Calculated properties

Compound, Space group, System, Method, Theoretical smallest direct gap [eV], lab value
α-AgGaO2, R-3m, -3% uniaxial strain along [0001], r²SCAN+D4, 2.715, "unstrained AgGaO2 (β, cristobalite structure, Pna21): band gap = 2.18 eV"
SeBr₃, Cm, at p = 1 GPa, HSE06+D3, 2.318, -
Al₄InBP₆, P3m1, cell parameters taken from InAl₄BAs₆, HSEsol+SOC, 0.790, -
InPO4, I-4, "(100) surface, 7.8 Å film", DFT-HSE06, 5.233, -
Cs2KAlCl6, Fm-3m, -, DFT (LDA), 4.776, -
MgCa₂PAs, Cmc2₁, -, B1WC, 2.368, -
SbInO₃, Pnma, -, Hartree-Fock, 10.04, -
Ba₂CN₂H₂, P3̄m1, -, rMGGAC, 3.669, -
InGa2Al3Sb6, P3m1, +1% biaxial strain in the (11-20) plane, r²SCAN50, 2.694, -
Hg₂SO₄, P2/c, -2.4% strain applied along the [010] axis, r²SCAN+D3(BJ), 3.069, -
orthorhombic tridymite (SiO₂), C222₁, -2% strain applied along the [100] axis, HSEsol, 7.408, "unstrained SiO2 (P42/mnm): optical gap = 8.75 eV (single crystal, 290 K, optical absorption threshold)"
V₂YK₃O₈, P3̄m1, -, DFT-HSE06, 5.211, -